First-principles data

crystal  space group  system  lab value  functional  result
calcium magnesium silicide  P-62m, hexagonal  -  CaMgSi (Pnma): volume 22.68 Å³/atom (100 K, diffraction)  DFT (r2SCAN)  cell volume per atom 22.7 Å3/atom
Ni4B3  Pnma  -  formation enthalpy -179.1 kJ/mol (orthorhombic, 298 K)  DFT-PBEsol  E_f -0.34 eV per atom
Pt2Si  I4/mmm  -  -  DFT (r2SCAN)  colour parameter L* 82; a* 1; colour coordinate b* 3; CIELAB chroma 4
W5NiIr4  P4/mmm  -  -  DFT (r2SCAN)  DOS at EF 0.53 per eV per atom
Cr2TiSe6  C2/m  -  -  r2SCAN + spin-orbit coupling  orbital moment μL of Ti for b-axis magnetisation 0.004 Bohr magnetons
In2NNi6  P4/mmm, tetragonal  -  -  DFT (r2SCAN)  E_f -0.09 eV per atom
C2CoSc  P4/nmm, tetragonal  -  -  DFT (r2SCAN)  critical temperature for superconductivity with Coulomb parameter μ* = 0.10 0.00 K; critical temperature for superconductivity with Coulomb parameter μ* = 0.16 0.00 K
ordered Sn0.25Si0.25Ge0.5  R3m, rhombohedral  Sn-site Ga (site 2 of 2), 1 in 8  -  DFT-PBEsol  ΔE_sub -0.24 eV